non-crystalline Se₅₇Sb₄₃ was studied in r2SCAN+rVV10 (remark: a learned potential made the glass), where its ρ equals 5.30 g/cm³.
Within r2SCAN with HSE06 band edges, a phosphorus self-interstitial (Pᵢ) in tetragonal ordered AlAs₀.₅P₀.₅ (P-4m2, No. 115) is found to have a charge-state transition level (1+/0) referenced to the VBM of 0.97 eV, a charge-state transition level (1+/0) under the CBM of 0.95 eV, a charge-state transition level (0/1-) referenced to the VBM of 1.19 eV and a charge-state transition level (0/1-) under the CBM of 0.73 eV.
Within DFT-PBEsol, monoclinic Fr₂Li₃I₄Br (C2/m, No. 12) is found to have an ε_s of 8.2.
orthorhombic Cu₃Ag₂Al₈ (Cmmm, No. 65) was studied in DFT-r2SCAN, where its L* equals 81, its a* coordinate in CIELAB color space equals -3, its CIELAB b* (+ yellow, − blue) equals -6 and its chroma C* equals 6.
Within DFT-HSE06, monoclinic Na₂HgPdF₈ (P2/m, No. 10) is found to have a calculated electronic band gap of 3.74 eV.
tetragonal La₂MgFeC (P4/mmm, No. 123) was studied in DFT-r2SCAN, where its Drude plasma frequency equals 2.16 eV, its Fermi velocity v_F (rms) equals 2.27 ×10⁵ m/s, its λ × ρ_0 equals 27.8 ×10⁻¹⁶ Ω m², its minimum plasma frequency equals 1.85 eV, its plasma frequency along the direction where it is highest equals 2.29 eV and its ρλ product along the best axis equals 25.9 ×10⁻¹⁶ Ω m².
Experimentally, Co2TiSn (Fm-3m) has a volume of 13.91 Å³/atom (diffraction). Within DFT-r2SCAN, full-Heusler Co₂TiSn is found to have a cell volume per atom of 13.9 Å3/atom.
tetragonal Ni₁₂SiSb₃ (P4/mmm, No. 123) was studied in DFT-r2SCAN (remark: metallic, and in good metals electrons carry most of the heat), where its B/G equals 2.62, its longitudinal acoustic velocity equals 5.60 km s⁻¹, its transverse sound velocity equals 2.82 km s⁻¹, its mean sound velocity v_m equals 3.16 km s⁻¹, its θ_D equals 411 K and its κ_ph,min equals 1.2 W m⁻¹ K⁻¹.
VMnCo4Ga2 (R3m) (R3m order with 75% unlike pairs) was studied in PET-OMat-S (machine-learned potential), where its modulus of rigidity (Hill average) equals 83.46 GPa, its aggregate Young's modulus Y (VRH) equals 216.0 GPa, its highest phonon frequency at q = 0 for the cell used in the calculation equals 267.5 1/cm, its E − E(R-3m order, 100% unlike pairs) equals 30.68 meV atom⁻¹, its Poisson's ratio (Hill) equals 0.294 and its isotropic aggregate V_P equals 5.835 km s⁻¹.
Within DFT-r2SCAN, LaCr4N4 (I4/m) is found to have a ρ × λ (worst axis) of 286 ×10⁻¹⁶ Ω m².
cubic La₅Ru₃Ga₂ (I2₁3, No. 199) was studied in DFT-r2SCAN, where its reflectivity at 450 nm equals 55 %, its reflectivity at 550 nm equals 57 %, its reflectivity at 633 nm equals 55 % and its reflectivity at 650 nm equals 55 %.
In experiments on KClO4 (Pnma), the formation enthalpy is -433.5 kJ/mol (orthorhombic, 298 K). Within HSEsol, barite-type KClO₄ is found to have an enthalpy of formation of -0.73 eV atom⁻¹.
Within DFT-r2SCAN, Ca3PdAg8 (R3m) is found to have a width of the hyperbolic region of 0.00 eV and a mean ε2 over 800–2500 nm (interband only, no Drude term) of 37.
Within DFT-r2SCAN, Pd4In3Al (R3) is found to have an average Bader volume of Pd of 19.6 Å3, an average Bader volume of In of 16.5 Å3 and an average Bader volume of Al of 8.8 Å3.
tetragonal KAg₄In₈ (I4/mmm, No. 139) was studied in DFT-r2SCAN, where its bulk modulus B equals 51 GPa.
Sn2SiO6 (P4222) was studied in r2SCAN+rVV10, where its enthalpy of formation equals -2.09 eV atom⁻¹.
trigonal K₃CaCr₂Cl₉ (P-3m1, No. 164) was studied in r2SCAN+U+rVV10, where its shortest Cr–Cl bond length equals 2.46 Å, its shortest Ca–Cl bond length equals 2.64 Å and its shortest K–Cl bond length equals 3.49 Å.
Within AM05, hexagonal SrAuSb (P-6m2, No. 187) is found to have an enthalpy of formation of -0.83 eV atom⁻¹.
Within G0W0@r2SCAN (with r2SCAN's spin-orbit coupling added), orthorhombic Ca₇Mg₂Te₄Se₅ (Imm2, No. 44) is found to have a calculated G0W0+SOC direct band gap of 3.15 eV and a calculated ΔE_g (direct minus fundamental, SOC-corrected G0W0) of 0.07 eV.
Within DFT-r2SCAN, tetragonal Ta₃Nb₂Rh (P4/mmm, No. 123) ((001) biaxial strain, ε_∥ = +1.5%, ε_⊥ = 0) is found to have a near-Fermi-level density of states (DOS, window half-width ≈ 0.2 eV) of 0.819 states/eV per atom, a strain energy per atom of 10.68 meV atom⁻¹ and a mean in-plane stress (negative in compression) of 6.735 GPa.
trigonal Sb₂AlP₂As (P-3m1, No. 164) was studied in DFT-HSE06, where its elastic tensor component C33 equals 136.2 GPa, its elastic tensor component C44 equals 63.17 GPa, its Poisson's ratio (Hill) equals 0.295, its isotropic aggregate V_P equals 5.138 km s⁻¹, its isotropic aggregate V_S equals 2.769 km s⁻¹ and its Debye temperature (elastic) equals 336.1 K.
Within DFT-r2SCAN, orthorhombic CaPdSi (Pnma, No. 62) is found to have a Ca 3d partial density of states at the Fermi level per eV per Ca atom of 0.34, a Pd 4d partial density of states at the Fermi level per eV per Pd atom of 0.25 and a Si 3p partial density of states at the Fermi level per eV per Si atom of 0.68.
Within DFT-r2SCAN, orthorhombic Mg₂CoIrGe₂ (Ibam, No. 72) is found to have a zz component of the Mg electric-field-gradient tensor in its principal axis system of -1.36 ×10²¹ V/m², an electric field gradient asymmetry η at the magnesium nucleus of 0.01, an absolute value of eQV_zz/h at the magnesium nucleus of 6.56 MHz, a highest ν_NQR(Mg) of 1.97 MHz, a zz component of the Co electric-field-gradient tensor in its principal axis system of -2.23 ×10²¹ V/m² and an electric field gradient asymmetry η at the cobalt nucleus of 0.65.
monoclinic Co₄GeAs₃ (Pm, No. 6) was studied in DFT-r2SCAN, where its enthalpy of formation equals -0.18 eV atom⁻¹.
tetragonal KLi₂PS₄ (I-42m, No. 121) was studied in DFT-r2SCAN, where its zz component of the K electric-field-gradient tensor in its principal axis system equals 0.187 ×10²¹ V/m², its electric field gradient asymmetry η at the potassium nucleus equals 0.00, its absolute value of eQV_zz/h at the potassium nucleus equals 0.272 MHz, its highest ν_NQR(K) equals 0.136 MHz, its zz component of the Li electric-field-gradient tensor in its principal axis system equals 0.138 ×10²¹ V/m² and its electric field gradient asymmetry η at the lithium nucleus equals 0.00.
Within r2SCAN with HSE06 band edges, a substitutional europium impurity at the yttrium site (EuY) in YAB (YAl₃(BO₃)₄) (under the most favorable growth conditions for the defect) is found to have a formation energy in the 0 charge state with the Fermi level at the valence band maximum of -0.06 eV and a formation energy in the -1 charge state with the Fermi level at the valence band maximum of 3.87 eV.
MgNi2O4 (Pmmn) was studied in DFT-HSE06, where its calculated electronic band gap equals 1.50 eV.
Within DFT-r2SCAN, orthorhombic CsAgCdO₂ (Cmme, No. 67) is found to have a zz component of the Cs electric-field-gradient tensor in its principal axis system of 7.66 ×10²¹ V/m², an electric field gradient asymmetry η at the cesium nucleus of 0.30, an absolute value of eQV_zz/h at the cesium nucleus of 0.635 MHz, a highest ν_NQR(Cs) of 0.135 MHz, a zz component of the Ag electric-field-gradient tensor in its principal axis system of -22.6 ×10²¹ V/m² and an electric field gradient asymmetry η at the silver nucleus of 0.36.
Within a learned potential, non-crystalline Te₅₉As₂₆Ge₁₅ is found to have a ρ of 5.241 g/cm³, a total atomic number density of 29.871 atoms/nm³ and a mean coordination number of 2.667.
Within DFT-r2SCAN, LaPd2Al9 (I41/amd) is found to have an absolute value of eQV_zz/h at the palladium nucleus of 31.1 MHz and a highest ν_NQR(Pd) of 9.30 MHz.
Within DFT-r2SCAN, orthorhombic ScMg₂Ru (Immm, No. 71) is found to have a mean Bader charge on scandium atoms of 1.38 e, a mean Bader charge on magnesium atoms of 1.36 e and a mean Bader charge on ruthenium atoms of -4.09 e.
Within r2SCAN+rVV10, BiClTe on GaS is found to have an areal binding energy of 11.70 meV/Å^2, an interfacial distance of 3.609 Å and an interface dipole Δ of 0.023 eV.